formula & method & cell volume \\
\hline
TiCd (B11, P4/nmm, Z = 2) & experiment & 75.51 Å³, or 18.88 Å³ per atom \\
MgO (Fm-3m, Z = 4, 296 K, diffraction) & experiment & 74.72 Å³, or 9.34 Å³ per atom \\
BaNi2As2 (ThCr2Si2-type tetragonal, I4/mmm, Z = 2, 300 K) & experiment & 199.9 Å³, or 19.99 Å³ per atom \\
Cu5Se2Cl2O8 (P21/c, Z = 2, diffraction) & experiment & 477.5 Å³, or 14.04 Å³ per atom \\